Computed values

- orthorhombic InS: DD-RSH-CAM with spin-orbit coupling calculated band gap 1.94 eV; vs measured: band gap = 1.9 eV (single crystal, 300 K, optical measurements)
- In4Cu4BiSb3 in P-43m: DFT (r2SCAN) calculated band gap 0.00 eV
- Nb10SnPb in C2/m, [100] axis strained uniaxially by -2.25%: BEEF-vdW calculated band gap 0.00 eV
- Ni6RhPt5 in Immm: DFT (r2SCAN) calculated band gap 0.00 eV